r2SCAN+rVV10 predicts that triclinic C6H6N4O2 in P-1 has an elastic modulus c24 of -13.1 GPa, an elastic modulus c25 of -2.5 GPa, an elastic modulus c26 of 4.6 GPa, an elastic modulus c34 of -0.2 GPa, an elastic modulus c35 of 9.6 GPa and an elastic modulus c36 of 1.9 GPa. DFT-r2SCAN predicts that orthorhombic CaHf2N3 in Pnma has a volume per atom of 12.3 Å³/atom. r2SCAN+rVV10 gives Ti4PdZn in P4/mmm a volume per atom of 15.8 Å³/atom. DFT-r2SCAN gives La10In3As3 in P-62m a Weiss constant θ of 11 K. DFT-r2SCAN gives orthorhombic ScHf4Zr3 in Pmm2 (remark: metallic, and in good metals electrons carry most of the heat) a K/G of 1.82, a longitudinal elastic wave velocity (vl) of 4.24 km/s, a sound velocity vT (shear mode) of 2.39 km/s, a mean sound velocity vm of 2.66 km/s, a Debye temperature θD of 280 K and an amorphous limit of the lattice thermal conductivity of 0.63 W m⁻¹ K⁻¹. DFT-r2SCAN predicts that tetragonal ZnAs2O4 in P4_2/mbc has a √⟨u²⟩ per Cartesian component for Zn at 298 K of 0.104 Å, a √⟨u²⟩ per Cartesian component for As at 298 K of 0.095 Å and a √⟨u²⟩ per Cartesian component for O at 298 K of 0.111 Å. r2SCAN+U shifted to the HSE06 gap predicts that tetragonal Sr2MnNbO6 in I4/mmm has an ordinary refractive index at 589 nm of 2.24 and a nc(589 nm) of 2.09. DFT-r2SCAN gives GaAlSTeSe in P1 (-0.5% biaxial strain in the (100) plane) a harmonic mean of the directional hole effective masses of 0.678 m₀, a median optical transition energy of 5.514 eV, a strain-induced change in total energy of 0.400 meV atom⁻¹ and an average in-plane normal stress (+ tensile, − compressive) of -0.406 GPa. LAK gives monoclinic Sr4Mg4Ga3Sn in Pm (remark: doubtful: it includes the strain energy of another functional's geometry) an E_f of -0.36 eV atom⁻¹. DFT-HSE06 gives orthorhombic CsPd2Cl5 in Pnma a computed smallest direct band-gap energy Eg,dir of 2.91 eV and a computed Eg (with SOC) of 2.86 eV. PET-OMat-S (machine-learned potential) predicts that orthorhombic TiCoSi in Pnma has an E_f of -0.82 eV atom⁻¹. r2SCAN with HSE06 band edges gives a-HfSiO4 covered by GaNb (remark: a learned potential made the glass; doubtful) a hole barrier height of 4.39 eV. r2SCAN+rVV10 predicts that monoclinic RbH2Cl8 in C2/m has a volume per atom of 25.6 Å³/atom. DFT-r2SCAN gives the (111) surface of NiB in Cmcm (ending in B over Ni) a work function Φ of 5.28 eV. DFT-r2SCAN predicts that CuPTe3 in P42/mnm has a volume per atom of 27.8 Å³/atom. DFT-r2SCAN predicts that orthorhombic Ga2Al3As3Sb2 in Imm2 (under biaxial strain of +3% in the (001) plane) has a lowest optical-branch frequency at the BZ center (negative for an imaginary mode) of 57.19 cm^-1. r2SCAN+U shifted to the HSE06 gap gives monoclinic Ni2V4O9 in Cc a 589 nm refractive index along an indicatrix axis inclined at 6° to a of 2.72, a real part of the refractive index for E ∥ b at 589 nm of 2.85 and a refractive index at 589 nm for light polarized nearly perpendicular to the ab plane of 3.05. diffusion Monte Carlo on cohesion (with LDA's fixed nodes) predicts that arsenolite (As4O6) has an atomisation energy per atom calculated with diffusion QMC of 4.09 eV atom⁻¹. In experiments on it, the cohesive energy is 4.1007 eV per atom (arsenolite, 0 K). DFT-r2SCAN predicts that tetragonal MnPd2Ag in P4/mmm has an Im ε_inter at ħω = 0.5 eV of 6.4, an Im ε_inter at ħω = 0.75 eV of 2.6, an Im ε_inter at ħω = 1 eV of 7.8, an Im ε_inter at ħω = 1.25 eV of 13, an Im ε_inter at ħω = 1.5 eV of 20 and an Im ε_inter at ħω = 2 eV of 27. DFT-HSE06 predicts that a defect pair of Hf replacing Al and H at an interstitial site in theta-Al2O3 in C2/m has a binding energy for Fermi level at the valence band maximum (energy cost of separating the pair) of -0.55 eV, a binding energy for Fermi level in the middle of the gap (energy cost of separating the pair) of -0.55 eV, a binding energy for Fermi level at the conduction band minimum (energy cost of separating the pair) of 0.10 eV and a binding energy for neutral pair from neutral constituents (energy cost of separating the pair) of 3.66 eV. r2SCAN+rVV10 with HSE06 band edges gives R-3m RbLaS2(10-14) on F-43m TiNiSn(110) a valence band step from TiNiSn to RbLaS2 of -2.13 eV and a conduction band step from TiNiSn to RbLaS2 of 0.700 eV. r2SCAN+DMFT at 600 K with a fixed double counting, paramagnetic gives orthorhombic Nb2MnB4 in Immm (double counting: fixed, bands: r2scan, kelvin: 600) a gap in the paramagnetic DMFT spectral function of 0.0 eV, a local magnetic moment at long times in dynamical mean-field theory of 1.75 μ_B and a DMFT local moment μ_loc (instantaneous) of 2.52 μ_B. DFT-PBEsol gives monoclinic Nb2Co7 in C2/m a vL (polycrystal) of 6.128 km/s, a polycrystalline transverse sound velocity of 3.084 km/s and a Debye temperature from elastic constants of 454.1 K. DFT-r2SCAN gives tetragonal V2Cr3 in I4/mmm an elastic modulus c11 of 268 GPa, an elastic modulus c12 of 43.8 GPa, an elastic modulus c13 of 43.2 GPa, an elastic modulus c33 of 267 GPa, an elastic modulus c44 of 59.6 GPa and an elastic modulus c66 of 65.2 GPa. DFT (LDA) gives trigonal Cd2Pb2SSe3 in P3m1 a harmonic mean of the directional hole effective masses of 0.669 m₀. DFT-r2SCAN gives hexagonal CrSi2 (under an applied pressure of 10 GPa) (remark: without LO-TO splitting) a highest optical phonon frequency at Γ of 523 cm^-1. As measured, CrSi2 (P6222) has a highest zone-centre phonon of 456 cm⁻¹ (the highest Raman-active mode, at 295 K, by Raman spectroscopy, on a single crystal). DFT-r2SCAN predicts that monoclinic HgCdF5 in C2/c has a volume per atom of 16.8 Å³/atom. DFT-HSE06 predicts that hexagonal KAlSiAs2 in P6_3mc has a computed band-gap energy of 1.05 eV. DFT-HSE06 predicts that triclinic CuRe2O8 in P-1 has a computed smallest direct band-gap energy Eg,dir of 3.73 eV and a computed Eg (with SOC) of 3.69 eV. DFT-r2SCAN gives PbCuScSe2S in Cmcm a volume per atom of 21.4 Å³/atom. DFT-r2SCAN gives monoclinic AgCuSe3 in C2/c a dNN(Se–Se) of 2.35 Å, a minimum Cu–Se interatomic distance of 2.36 Å and a minimum Ag–Se interatomic distance of 2.69 Å. r2SCAN+rVV10 predicts that orthorhombic Y2CdSe4 (001) in Cmc2_1 (remark: may be polar) has a specific surface energy of 0.74 J m⁻².